{"formula": "NbZr2Te3", "sg": "P-62m", "xc": "r2SCAN+rVV10", "mass density [g cm⁻³]": 7.88, "ΔE vs. competing phases [meV per atom]": 126, "cohesion energy [eV/atom]": 5.15, "density of states at the Fermi level [per eV per atom]": 0.72}
{"formula": "V8MgO20", "sg": "Pm", "xc": "r2SCAN+U+rVV10", "mass density [g cm⁻³]": 3.56}
{"formula": "NbTeSeI2", "sg": "P1", "xc": "r2SCAN+D4", "compression modulus [GPa]": 20}
{"formula": "InCuCoTi", "sg": "F-43m", "xc": "PET-OMat-S (machine-learned potential)", "longitudinal wave speed cL in a polycrystal [km s⁻¹]": 4.721, "aggregate shear-wave velocity VS [km s⁻¹]": 2.111, "Debye temperature from elastic constants [K]": 289.9}
{"formula": "VTl2AgCl6", "case": "slab cut parallel to the (10-10) plane, slab thickness of about 12 Å, surface indexed in the ordered cell", "xc": "HSE", "remark": "doubtful", "calculated E_gap [eV]": 2.5}
{"formula": "Hf3Ca2O8", "sg": "C2/m", "xc": "r²SCAN", "rigidity modulus [GPa]": 54.8, "Young modulus [GPa]": 144, "Poisson's ratio σ": 0.31, "mass density [g cm⁻³]": 6.75, "hydrostatic bulk modulus [GPa]": 122, "elastic anisotropy index Aᵁ": 0.88}
{"formula": "Lu2MgWO6", "sg": "P1", "xc": "HSE", "calculated E_gap [eV]": 1.8}
{"formula": "LiHP2O6", "sg": "C2/c", "xc": "r2SCAN shifted to the HSE06 gap", "n∞": 1.53, "ion-clamped dielectric constant": 2.33, "refractive index at 589 nm": 1.54, "static electronic birefringence": 0.056, "birefringence Δn at 589 nm": 0.058, "Abbe's number": 84}
{"formula": "Sn3In4O12", "sg": "P-1", "xc": "r²SCAN", "ε_elec from r2SCAN": 4.40}
{"formula": "SnBa2TeS5", "sg": "Cmc21", "xc": "r2SCAN+rVV10", "D(EF) [per eV per atom]": 0.11}
{"formula": "Ru2CeSi2 (101)", "sg": "I4/mmm", "case": "terminated by a half-occupied layer of Ce, with Ru beneath", "xc": "r²SCAN", "shift of the outer Ce atoms toward the vacuum, relative to the slab midplane [Å]": -0.28}
{"formula": "SbSBr (antimony sulfobromide)", "sg": "C2/m", "xc": "LDA", "V/N [Å³/atom]": 25, "experimental value": "SbSBr (Pnma): volume 26.01 Å³/atom (diffraction)"}